Calculated properties

## monoclinic Ga2MgO6Te (C2/c)
r2SCAN results
Pugh's ratio B/G: 2.11
compressional wave velocity: 5.73 km s⁻¹
transverse sound velocity: 3.09 km s⁻¹
mean sound speed: 3.45 km s⁻¹
Debye temperature θ_D: 449 K
theoretical minimum κ_L: 1.3 W/(m K)

## CsCl-type LaZn
r2SCAN results
remark: metallic, and in good metals electrons carry most of the heat
Pugh's ratio B/G: 1.82
compressional wave velocity: 3.66 km s⁻¹
transverse sound velocity: 2.06 km s⁻¹
mean sound speed: 2.30 km s⁻¹
Debye temperature θ_D: 229 K
theoretical minimum κ_L: 0.49 W/(m K)

## monoclinic O11PbV6 (Cc)
r²SCAN+U results
Pugh's ratio B/G: 2.17
compressional wave velocity: 6.75 km s⁻¹
transverse sound velocity: 3.60 km s⁻¹
mean sound speed: 4.02 km s⁻¹
Debye temperature θ_D: 543 K
theoretical minimum κ_L: 1.6 W/(m K)

## MAX-phase AlCCr2
r2SCAN results
remark: metallic, and in good metals electrons carry most of the heat
Pugh's ratio B/G: 1.24
compressional wave velocity: 8.10 km s⁻¹
transverse sound velocity: 5.04 km s⁻¹
mean sound speed: 5.56 km s⁻¹
Debye temperature θ_D: 738 K
theoretical minimum κ_L: 2.0 W/(m K)
experiment: longitudinal speed of sound = 7550 m/s (211 MAX phase), transverse speed of sound = 4.45 km/s (polycrystal, ultrasonic speeds of sound), Debye temperature = 648 K (211 MAX phase, calorimetric)

## orthorhombic CaPtSiZn2 (Imm2)
r2SCAN results
remark: metallic, and in good metals electrons carry most of the heat
Pugh's ratio B/G: 2.92
compressional wave velocity: 4.30 km s⁻¹
transverse sound velocity: 2.08 km s⁻¹
mean sound speed: 2.34 km s⁻¹
Debye temperature θ_D: 267 K
theoretical minimum κ_L: 0.69 W/(m K)

## rhombohedral GaSr4Zn2 (R-3m)
r2SCAN results
remark: metallic, and in good metals electrons carry most of the heat
Pugh's ratio B/G: 1.52
compressional wave velocity: 3.28 km s⁻¹
transverse sound velocity: 1.94 km s⁻¹
mean sound speed: 2.15 km s⁻¹
Debye temperature θ_D: 198 K
theoretical minimum κ_L: 0.38 W/(m K)

## monoclinic LaSb6Y5 (C2/m)
r²SCAN+rVV10 results
remark: metallic, and in good metals electrons carry most of the heat
Pugh's ratio B/G: 1.64
compressional wave velocity: 4.40 km s⁻¹
transverse sound velocity: 2.55 km s⁻¹
mean sound speed: 2.83 km s⁻¹
Debye temperature θ_D: 270 K
theoretical minimum κ_L: 0.54 W/(m K)

## Y2Ni3CuSi4 (P-4m2)
r2SCAN results
remark: metallic, and in good metals electrons carry most of the heat
Pugh's ratio B/G: 1.84
compressional wave velocity: 6.49 km s⁻¹
transverse sound velocity: 3.64 km s⁻¹
mean sound speed: 4.05 km s⁻¹
Debye temperature θ_D: 490 K
theoretical minimum κ_L: 1.3 W/(m K)

## monoclinic Ca2CrO6V (P21/c)
r²SCAN+U results
Pugh's ratio B/G: 1.78
compressional wave velocity: 8.76 km s⁻¹
transverse sound velocity: 4.96 km s⁻¹
mean sound speed: 5.52 km s⁻¹
Debye temperature θ_D: 747 K
theoretical minimum κ_L: 2.2 W/(m K)

## C4H3NO3 (P21/c)
r²SCAN+rVV10 results
Pugh's ratio B/G: 2.78
compressional wave velocity: 4.06 km s⁻¹
transverse sound velocity: 2.00 km s⁻¹
mean sound speed: 2.25 km s⁻¹
Debye temperature θ_D: 316 K
theoretical minimum κ_L: 1.0 W/(m K)

## monoclinic AgAu5Sb6 (C2/m)
r2SCAN results
remark: metallic, and in good metals electrons carry most of the heat
Pugh's ratio B/G: 4.01
compressional wave velocity: 3.23 km s⁻¹
transverse sound velocity: 1.40 km s⁻¹
mean sound speed: 1.58 km s⁻¹
Debye temperature θ_D: 165 K
theoretical minimum κ_L: 0.41 W/(m K)

## tetragonal CaCrP2Ru (I-4m2)
r2SCAN results
remark: metallic, and in good metals electrons carry most of the heat
Pugh's ratio B/G: 1.26
compressional wave velocity: 6.15 km s⁻¹
transverse sound velocity: 3.82 km s⁻¹
mean sound speed: 4.21 km s⁻¹
Debye temperature θ_D: 498 K
theoretical minimum κ_L: 1.2 W/(m K)